DFT (r2SCAN) run on La2CoGa (space group P21/m) finished: N_5d(E_F) of La in states/(eV·La atom) = 0.93, N_4f(E_F) of La in states/(eV·La atom) = 0.11, N_3d(E_F) of Co in states/(eV·Co atom) = 0.56, N_4s(E_F) of Ga in states/(eV·Ga atom) = 0.045, N_4p(E_F) of Ga in states/(eV·Ga atom) = 0.51
r²SCAN+rVV10+SOC run on CsScS2 (space group R3m), (11-20) surface, 5.7 Å film finished: surface electron affinity = 2.23 eV
hybrid DFT (HSE06) run on double perovskite Ca₂CoTeO₆, spins alternating (001) planes finished: computed minimum direct band gap = 3.594 eV, largest local spin magnetic moment μ_spin = 2.720 μB; vs experiment: Ca2CoTeO6 (P21/c): ordered moment 2.37 μB (for Co, at 2.2 K, by neutron diffraction, on a powder)
hybrid DFT (HSE06) run on orthorhombic yttrium oxyborate (Y₃BO₆) (space group Pnma) finished: E_form = -3.40 eV atom⁻¹